Laboratory data

formula, source, unit cell volume
"GdMnGe (Pnma, Z = 4, diffraction)", experimental, "242.5 Å³, or 20.21 Å³ per atom"
"YbB12 (Fm-3m, Z = 4, 100 K, diffraction)", experimental, "415.2 Å³, or 7.98 Å³ per atom"
"CuP2H7C2NO6 (P21/c, Z = 4, diffraction)", experimental, "722 Å³, or 9.50 Å³ per atom"
"Tm4Mo4O11 (Pbam, 76 atoms per cell, 293 K, diffraction)", experimental, "936.3 Å³, or 12.32 Å³ per atom"